crystal	space group	case	method	result	experimental value
AuCu3-type ScGa3	-	-	vdW-DF-C09	density of states within about 0.2 eV of the Fermi level 0.452 states/eV per atom; mean Fermi velocity 6.065 10⁵ m/s	-
β′-AuZn	-	biaxially strained by +0.8% in the (001) plane	CHGNet 0.3.0 (machine-learned potential)	volume 16.3 Å³ per atom	unstrained AuZn (Pm-3m): volume = 15.58 Å³/atom (diffraction)
monoclinic barium gold oxide Ba2AuO3	C2/m, monoclinic	-	r2SCAN	mean electron mass 0.58 electron masses	-
CsRb2PtGe4	Pmmn	-	r²SCAN+rVV10	net moment 0.00 μB per atom	-